Computed values

r²SCAN+DMFT at 600 K with a fixed double counting predicts that Mn$_7$Ca$_6$NaTe$_{14}$ (P$\bar{3}$) (double counting: fixed, bands: r2scan, kelvin: 600) has a percentage of magnetic-ion-derived states at the poorer edge of the DMFT gap E$_g$, reported as 0 if E$_g$ is zero or set by a wide band of 0.00 % and a DMFT lasting moment m averaged over the Mn sites of 4.51 μB. r²SCAN gives Pt$_9$PdY$_2$ (P4/mmm) an electron occupation of the 4d subshell per yttrium atom of 2.2, a mean energy of the filled yttrium 4d states measured from the Fermi level of -3.54 eV, an electron occupation of the 4d subshell per palladium atom of 9.3, a mean energy of the filled palladium 4d states measured from the Fermi level of -2.53 eV, an electron occupation of the 5d subshell per platinum atom of 9.0 and a mean energy of the filled platinum 5d states measured from the Fermi level of -3.14 eV. AM05 gives GaPt$_2$Zr$_2$Sb (I$\bar{4}$2d) a calculated band-gap energy of 1.09 eV. r²SCAN+rVV10 predicts that CrBeCs$_2$Se$_4$ (Fddd) has an energy above the convex hull of 36 meV per atom, a crystal binding energy relative to isolated atoms of 3.57 eV/atom and a density ρ of 4.27 g cm⁻³. HSE06 predicts that a pair made of substitutional zinc on the aluminum site and a copper interstitial defect in α-Al$_2$O$_3$ (remark: Zn_Al–Cu_i(+2) can rearrange into a lower defect; Zn_Al–Cu_i can rearrange into a lower defect; shallow levels aren't counted) has a max. stable charge state of 2 e. r²SCAN gives the 151Eu Mössbauer effect in Ta$_2$EuRa$_3$O$_9$ (P$\bar{3}$m1) a chemical isomer shift of europium with respect to EuF$_3$ of -8.6 mm/s, a nuclear quadrupole coupling constant of europium of -11.33 mm/s, a zz component of the Eu electric-field-gradient tensor in its principal axis system of -9.01 ×10²¹ V/m² and an EFG asymmetry (Eu) of 0.00. PBEsol predicts that Ba$_2$Si$_3$O$_8$ (P2$_1$) has an ε(0) of 9.2. Measurements on Ba2Si3O8 (P21/c) find a static permittivity of 8.2 (polycrystal, 98.6% dense, Hakki-Coleman resonator). r²SCAN+rVV10 gives VCr$_3$GaTe$_8$ (R3m) an average QTAIM atomic volume of Ga of 18.5 Å^3, an average QTAIM atomic volume of Cr of 12.2 Å^3, an average QTAIM atomic volume of V of 12.0 Å^3 and an average QTAIM atomic volume of Te of 35.1 Å^3. r²SCAN predicts that Sn$_2$AgCa (Cmcm) has a Fermi-level density of states g(E$_F$) in the presence of SOC of 0.30 per eV per atom. r²SCAN predicts that Gd2Ge2O7 (P1) has a hole effective mass m$_h$* at 18° from the (100) normal of 11 m_0 and an effective mass of holes at 17° to the b-axis of 42 m_0. MACE-MPA-0 (machine-learned potential) predicts that the (100) Ni$_6$SiS$_2$ surface (I4mm) (3.5 Å film) has a surface energy γ of 1.29 J/m^2. r²SCAN gives a statistically disordered mixed crystal of RuAl$_{0.5}$Sc$_{0.5}$ (Pm$\bar{3}$m) a V/N of 14.8 Å³/atom. BEEF-vdW gives ZrIn$_2$C (P6$_3$/mmc) a V/N of 19.3 Å³/atom. r²SCAN predicts that Ti4Ni4Si7 (I4/mmm) has a 450 nm reflectance of 44 %, a 550 nm reflectance of 50 %, a 633 nm reflectance of 52 % and a 650 nm reflectance of 52 %. r²SCAN + spin-orbit coupling gives free holes in NiKIO$_6$ (P312) (remark: The holes are so heavy that they may hop rather than move in bands, which the calculation assumes) a Seebeck coefficient at 600 K and a carrier concentration of 1e+18 cm⁻³ of 798 μV K⁻¹, a Seebeck coefficient at 600 K and a carrier concentration of 1e+19 cm⁻³ of 600 μV K⁻¹, a Seebeck coefficient at 600 K and a carrier concentration of 1e+20 cm⁻³ of 402 μV K⁻¹ and a Seebeck coefficient at 600 K and a carrier concentration of 1e+21 cm⁻³ of 206 μV K⁻¹. r²SCAN+rVV10 gives PtSe$_2$O$_5$ (C2/c) (at 600 K) a wavenumber below which vibrational modes carry 50% of the heat current of 38 1/cm and a wavenumber below which vibrational modes carry 90% of the heat current of 179 1/cm. r²SCAN predicts that La3IrAl3Ge2 (P-62m) has a 5d-projected local density of states at the Fermi level per eV per lanthanum atom of 0.47, a 4f-projected local density of states at the Fermi level per eV per lanthanum atom of 0.045, a 5d-projected local density of states at the Fermi level per eV per iridium atom of 0.19, a 3p-projected local density of states at the Fermi level per eV per aluminum atom of 0.14, a 4s-projected local density of states at the Fermi level per eV per germanium atom of 0.008 and a 4p-projected local density of states at the Fermi level per eV per germanium atom of 0.071. r²SCAN+U gives RaNi2F6 (P-31m) an in-plane (ab) electron effective mass of 28 m_0 and an effective electron mass in the c direction of 19 m_0. HISS predicts that substitutional tin on the zirconium site in monoclinic ZrO$_2$ (P2$_1$/c) (1 in 8) has a calculated largest energy gap near the Fermi level of 5.965 eV and a calculated energy gap between occupied and unoccupied states of 5.965 eV. Experimentally, undoped ZrO2 (P21/c) has a band gap of 5.5 eV. HSE06 predicts that TmSeO$_3$Cl (Pnma) has a maximum spin magnetic moment on a single atom of 1.954 μB. r²SCAN+U+rVV10 gives MoNaCl$_6$ (P4$_2$/m) an energy separation to the next valence band of the same spin of 0.00 eV. r²SCAN+rVV10 predicts that BaAsSe$_3$ (P2$_1$/c) (at 300 K) has a wavenumber below which vibrational modes carry 50% of the heat current of 22 1/cm and a wavenumber below which vibrational modes carry 90% of the heat current of 65 1/cm. r²SCAN gives Ga$_3$Zr (Pm$\bar{3}$m) an electron occupation of the 4d subshell per zirconium atom of 3.3, a mean energy of the filled zirconium 4d states measured from the Fermi level of -3.03 eV, an electron occupation of the 4s subshell per gallium atom of 1.1, a mean energy of the filled gallium 4s states measured from the Fermi level of -6.85 eV, an electron occupation of the 4p subshell per gallium atom of 2.0 and a mean energy of the filled gallium 4p states measured from the Fermi level of -4.27 eV. optPBE-vdW predicts that TaZrCrC$_3$ (Imm2) has a total magnetic moment per atom of 0.33 μB per atom. r²SCAN with HSE06 band edges gives C on N's site in gamma-Si3N4 (Fd-3m) an E(0/1-) - E$_{VBM}$ of 1.85 eV and an E$_{CBM}$ - E(0/1-) of 2.90 eV. r²SCAN gives the (100) InPd$_2$Th$_2$ surface (P4/mbm) (outermost layer a half layer of In, subsurface Pd) a vacuum work function of 3.97 eV. r²SCAN+rVV10 shifted to the HSE06 gap predicts that VRbS$_2$ (C2/c) has a calculated E$_{onset}$ − E$_g$ of 0.01 eV, a direct absorption onset at α = 10 μm⁻¹ of 2.04 eV and a theoretical maximum power conversion efficiency of a 0.5 μm thick solar cell from direct absorption of 22.0 %. r²SCAN gives HgNa$_2$O$_2$ (I4/mmm) a magnitude of C$_Q$(O) of 8.99 MHz and a maximum oxygen nuclear quadrupole resonance (NQR) frequency of 2.70 MHz. r²SCAN predicts that Ca17Mg11Al (Cm) has a d$_{NN}$(Mg–Al) of 3.05 Å, a closest Mg–Mg contact distance of 3.10 Å, a d$_{NN}$(Ca–Mg) of 3.31 Å, a d$_{NN}$(Ca–Al) of 3.34 Å and a closest Ca–Ca contact distance of 3.51 Å. r²SCAN gives MnCo$_5$Se$_8$ (F$\bar{4}$3m) a root-mean-square displacement of Co along one axis at 0 K of 0.039 Å, a root-mean-square displacement of Mn along one axis at 0 K of 0.044 Å and a root-mean-square displacement of Se along one axis at 0 K of 0.038 Å. r²SCAN+U predicts that Np$_3$AcTl$_2$O$_{12}$ (C2/m) has a zz component of the Tl electric-field-gradient tensor in its principal axis system of -8.65 ×10²¹ V/m², an EFG asymmetry (Tl) of 0.60, a zz component of the Ac electric-field-gradient tensor in its principal axis system of -17.7 ×10²¹ V/m² and an EFG asymmetry (Ac) of 0.61. r²SCAN predicts that MgMnZr2O6 (R3) has a density ρ of 5.02 g cm⁻³, a ΔE vs. competing phases of 50 meV per atom and a crystal binding energy relative to isolated atoms of 6.51 eV/atom.